Simulation summary

KCrAlH6 (space group P-6m2) was studied in r2SCAN, where its energy above the hull (EAH) equals 27 meV per atom, its atomization energy per atom equals 2.60 eV/atom and its crystallographic density Dx equals 2.12 g/cc. ZnCd4S3Te2 (space group P1) was studied in PBEsol, where its CBM effective mass equals 0.09 mₑ. Within r2SCAN, palmierite-type Ba3V2O8 (-1.5% biaxial strain in the (0001) plane, other dimensions held) is found to have a mean nearest-neighbour (NN) spacing of 1.924 Å, a distance from oxygen to the closest atom in its first coordination shell of 1.698 Å and a largest O–ligand distance in the first coordination shell of 1.709 Å. Within PET-MAD-S 1.6 (machine-learned potential), CsRbMgPb (space group Ama2) is found to have a Hill shear modulus of 4.54 GPa, an E_VRH of 11.57 GPa, a Poisson's ratio νH in the Hill approximation of 0.274, a longitudinal sound velocity vl (polycrystalline) of 1.944 km s⁻¹, a transverse elastic wave velocity in the polycrystal of 1.084 km s⁻¹ and a θD from elastic constants of 98.66 K. Within r2SCAN with HSE06 band edges, a niobium-for-tungsten substitution (Nb_W) in Cu6SnWSe8 (space group F-43m) is found to have an unpaired-spin count for q = 0 of 1 and an unpaired-spin count for q = -1 of 0.00. Within r2SCAN, Cd2SeS (space group P-4m2) (temperature: 300, grain: 50) is found to have a r2SCAN Boltzmann-transport lattice thermal conductivity κl along the best-conducting direction at 300 K of 8.70 W/(m·K), a κL (avg., isotopically pure, 300 K, r2SCAN-BTE) of 8.82 W/(m·K), a four-phonon scattering fraction for heat-carrying modes at 300 K from the Boltzmann transport equation with r2SCAN of 36.7 %, a MFP below which phonons contribute 50% of κ_lat at 300 K (r²SCAN, BTE) of 212.3 nm, a lattice contribution to the thermal conductivity along a at 300 K (Boltzmann transport, r2SCAN functional) of 8.70 W/(m·K) and a lattice contribution to the thermal conductivity along b at 300 K (Boltzmann transport, r2SCAN meta-GGA) of 8.70 W/(m·K). Within r2SCAN, Nb as a dilute alloying solute in ThCr2Si2-type SrCo2Si2 (remark: it replaces Co; with a chemical potential of -0.22 eV for the replaced atom) is found to have a ΔH_sol (elemental solute reference) of 1.11 eV. LaPd2Si2 (space group I4/mmm) was studied in r2SCAN, where its vibrational free energy at 50 K equals 32 meV per atom, its vibrational free energy at 100 K equals 28 meV per atom, its vibrational free energy at 200 K equals 8 meV per atom, its vibrational free energy at 298 K equals -22 meV per atom, its vibrational free energy at 600 K equals -157 meV per atom and its vibrational free energy at 1000 K equals -395 meV per atom. Within BEEF-vdW, a niobium-for-tantalum substitution (Nb_Ta) in TaWMoCo9 (space group R3m) (1 in 4) is found to have an electronic density of states near the Fermi level (within about 0.4 eV) of 0.991 states/eV per atom. Within r2SCAN, BaAl2Si2 (space group Pnma) is found to have an average atomic basin volume of barium from Bader analysis of 26.6 Å^3, an average atomic basin volume of aluminum from Bader analysis of 9.7 Å^3 and an average atomic basin volume of silicon from Bader analysis of 35.6 Å^3. Within r2SCAN+rVV10, CoI3 (space group R-3) (at 4.5 GPa) is found to have an average volume per atom of 27 Å3/atom. Experimentally, Ir (Fm-3m) has a shear modulus of 217 GPa, a Young's modulus of 517 GPa, a Poisson's ratio of 0.26, a C11 of 590 GPa (fcc) and a C12 of 252 GPa (0 K). Within vdW-DF-cx, face-centered cubic Ir is found to have an isotropic modulus of rigidity of 239 GPa, an aggregate Young's modulus of 593 GPa, a Poisson coefficient ν in the isotropic approximation of 0.242, a second-order elastic constant C11 of 634 GPa, a second-order elastic constant C12 of 257 GPa and a second-order elastic constant C13 of 257 GPa. A gold interstitial (Au_i) in monoclinic Ga2O3 was studied in DD-RSH-CAM, where its transition level ε(3+/4+) measured from the VBM equals 0.88 eV, its transition level ε(3+/4+) measured down from the CBM equals 4.84 eV, its transition level ε(+/3+) measured from the VBM equals 2.05 eV and its transition level ε(+/3+) measured down from the CBM equals 3.68 eV. Within PBEsol, CaInVF6 (space group P312) (-0.75% uniaxial strain along [0001]) (remark: without LO-TO splitting) is found to have a top zone-centre optical mode of 491 cm-1. Within r2SCAN, the (11-20) surface of Cu6Zn3As4S12 (space group R3) (ending in CuS over ZnS, from the bulk band edges) is found to have a surface electron affinity (EA) of 3.9 eV. Within r2SCAN, SrCaLaSbO6 (space group Pc) is found to have a ΔE(VB1–VB2) of 0.00 eV. Within r2SCAN+rVV10, Cs5AuBr4 (space group I4/mmm) (remark: without LO-TO splitting) is found to have a top zone-centre optical mode of 96 cm-1. Within r2SCAN, Y2Cu2Zn15 (space group R-3m) is found to have an ε2 at 0.5 eV excluding the intraband (Drude) term of 139, an ε2 at 0.75 eV excluding the intraband (Drude) term of 61, an ε2 at 1 eV excluding the intraband (Drude) term of 38, an ε2 at 1.25 eV excluding the intraband (Drude) term of 27, an ε2 at 1.5 eV excluding the intraband (Drude) term of 23 and an ε2 at 2 eV excluding the intraband (Drude) term of 16. Within r2SCAN, Na4Sn4(C2O4)3F6 (space group P-1) is found to have a shear elastic modulus of 12.5 GPa, a modulus of elasticity in tension of 31.6 GPa, a Poisson ratio of 0.26, a crystallographic density Dx of 3.55 g/cc, a bulk modulus of elasticity of 17.3 GPa and a universal elastic anisotropy (AU) of 3.9. Within PET-OMat-S (machine-learned potential), HfNiP (space group P6_3/mmc) is found to have an E_f of -1.1 eV/atom. Within r2SCAN+rVV10, Cs2Sn2O3 (space group I2_13) is found to have an electron effective mass for density of states calculations of 1.8 mₑ, a NC (300 K) of 6e+19 cm^-3, an energy separation to the next conduction band of 0.00 eV, an effective mass of a hole (m*h) of 0.37 mₑ, a valence-band density-of-states effective mass of 0.35 mₑ and an effective density of states for holes at T = 300 K of 5.2e+18 cm^-3. SrAgP (space group P6_3/mmc) was studied in HSE06 with spin–orbit coupling, where its intrinsic a-axis thermopower at 600 K equals 416 uV/K and its intrinsic a-axis thermopower at 900 K equals 291 uV/K. Within r2SCAN+rVV10 shifted to the HSE06 gap, Ca4Te3I2 (space group C2/m) is found to have a refractive index n (λ → ∞) of 2.22, an electronic contribution to the dielectric constant of 4.94, an index of refraction n for 589 nm light of 2.35, a Δn(λ → ∞) of 0.060, a Δn at 589 nm of 0.086 and an Abbe's number of 13. Pb2VO2(SeO3)2Cl (space group P2_1) was studied in r2SCAN, where its compression modulus equals 42 GPa. Within AM05, Sc2S (space group P4/nmm) is found to have a frequency of the lowest Γ-point optical mode (negative values denote imaginary frequencies) of 105.0 cm-1. La2Ag2Ga (space group C2/m) was studied in r2SCAN, where its absorption cross section per particle volume (C_abs/V) for a small sphere immersed in water, 400 to 700 nm equals 26 μm²/μm³ and its absorption cross section per particle volume (C_abs/V) for a small sphere immersed in water, 700 to 1350 nm equals 5.7 μm²/μm³. K4TlF5 (space group I4) was studied in PET-MAD-S 1.6 (machine-learned potential), where its E_f equals -2.7 eV/atom. Within r2SCAN, Rb2BrF7 (space group C2/c) is found to have an electronic band gap at the r2SCAN level without SOC of 4.01 eV. TiAgAl2 (space group Fm-3m) was studied in EAM (force field), where its frequency of the lowest Γ-point optical mode (negative values denote imaginary frequencies) equals 129.8 cm-1. Zr2FeN (space group P6_3/mmc) (double counting: fixed, bands: pbesol, kelvin: 600) was studied in PBEsol+DMFT at 600 K with a fixed double counting, where its spectral weight on magnetic ions normalised to the total at the poorer edge of the DMFT energy gap, assigned 0 if there is no gap or a broad band sets it equals 0.00 %. Within r2SCAN, a dilute Te solute in MnAl12 (space group Im-3) (remark: it replaces Al; with a chemical potential of 0.0 eV for the replaced atom) is found to have a ΔH_sol (elemental solute reference) of 1.31 eV. Within r2SCAN, Ta2Pt9Ag (space group P4/mmm) is found to have a worst-axis resistivity scaling figure of merit ρ0 × λ of 26.6 ×10⁻¹⁶ Ω m².